Simulation summary

At the SevenNet-l3i5+D3(BJ) (machine-learned potential) level, LiAsO3 (No. 167) shows a lowest Γ-point phonon frequency excluding acoustic modes (imaginary reported as negative) of -95.72 cm-1.

At the PBEsol level, InAuPdSb (No. 156) shows a C13 of 84.14 GPa, a C33 of 172.4 GPa, a C44 of 47.53 GPa, a directionally averaged bare plasma frequency of 5.933 eV, a basal-plane Drude plasma energy ħω_p of 6.325 eV and an unscreened plasma frequency along c of 5.056 eV.

According to LDA, half-Heusler PdScSb has an average volume per atom of 20 Å³/atom.

At the r2SCAN level, Hf2Si (No. 140) shows a room-temperature resistivity of 23 micro-ohm cm.

At the r²SCAN+rVV10 level, OsCs2BrClF4 (No. 42) shows an E_form of -2.1 eV per atom.

According to r2SCAN, TiAlC2 (No. 166) has a basal-plane ρe-ph at room temperature of 12.23 micro-ohm cm, a phonon-limited resistivity along the c axis at room temperature of 22.70 micro-ohm cm, a dimensionless electron–phonon coupling λel-ph of 0.514 and a mean free path le of conduction electrons at room temperature of 6.952 nm.

At the PET-OMat-S (machine-learned potential) level, Mg2BaSb2 (No. 164) (under an applied pressure of 3 GPa) shows an average volume per atom of 31 Å³/atom. In the lab, Mg2BaSb2 (P-3m1) at ambient pressure shows a volume of 31.92 Å³/atom (diffraction).

According to PBE, InPt3 (No. 221) (fixed Ag3In cell) has a density of electronic states g(E) within roughly 0.2 eV on either side of the Fermi level of 0.949 states/eV per atom, an average Fermi velocity of 3.278 10⁵ m/s, a GH of 29.16 GPa, a modulus of elasticity (Hill average) of 78.45 GPa, a C11 of 117.5 GPa and a C12 of 67.99 GPa.